{"formula": "Ga4SbAs3", "sg": "P-43m", "case": "Sb on Ga's site", "xc": "r²SCAN+rVV10 with HSE06 band edges", "remark": "further charges may be stable", "spectral width of the emission at T = 300 K (e⁻ capture, initial q = +2) [eV]": 0.26}
{"formula": "Nb (110)/Si₂N₂O (110) stack", "xc": "r²SCAN+rVV10", "remark": "this method failed its lab check", "interfacial cleavage energy [J m-2]": 2.66, "W_adh (upper limit 2 × metal surface energy) [J m-2]": 2.66, "θ_c [deg]": 86}
{"formula": "rhombohedral KLaS₂ (0001) with a rhombohedral Bi₂Se₃ (0001) overlayer", "xc": "r²SCAN+rVV10 with HSE06 band edges", "valence band offset E_v(film) − E_v(substrate) [eV]": -0.494, "conduction band offset E_c(film) − E_c(substrate) [eV]": -3.72}
{"formula": "LuAlHF₅", "sg": "I4mm", "xc": "r²SCAN", "hole effective mass (harmonic mean over directions) [m₀]": 6.376}
{"formula": "cubic Ge (110) with a tetragonal LaOBr (001) overlayer, lattice match 3", "xc": "r²SCAN+rVV10 with HSE06 band edges", "valence band offset E_v(film) − E_v(substrate) [eV]": -3.14, "conduction band offset E_c(film) − E_c(substrate) [eV]": 1.21}
{"formula": "AgBi5Te8", "sg": "F-43m", "xc": "r²SCAN+rVV10", "average QTAIM charge of Ag [e]": 0.22, "average QTAIM charge of Bi [e]": 0.83, "average QTAIM charge of Te [e]": -0.55}
{"formula": "SrO₂", "sg": "Pnma", "xc": "HSE", "computed bandgap energy [eV]": 4.45}
{"formula": "CdThBr₆", "sg": "R3̄", "xc": "r²SCAN+rVV10", "heat of formation [eV per atom]": -1.56}
{"formula": "Li4Cd", "sg": "C2/m", "xc": "r²SCAN", "mean Bader basin volume V_Bader of Li [Å3]": 4.4, "mean Bader basin volume V_Bader of Cd [Å3]": 76.1}
{"formula": "ZnS", "sg": "R3m", "case": "+4.5% biaxial strain in the (0001) plane", "xc": "HSE", "remark": "without LO-TO splitting", "highest Γ-point phonon frequency [1/cm]": 328, "measured": "unstrained ZnS (F-43m): highest zone-centre phonon 277.5 cm⁻¹ (16 K, Raman scattering)"}
{"formula": "Zr₆PtIn", "sg": "Pm3̄", "xc": "HSE", "heat of formation [eV per atom]": -0.43}
{"formula": "NaTlCdF₆", "sg": "P4₂nm", "xc": "r²SCAN with spin–orbit coupling", "spin-orbit-induced spin splitting in the valence band [meV]": 6, "conduction-band spin splitting Δ_c [meV]": 0.00}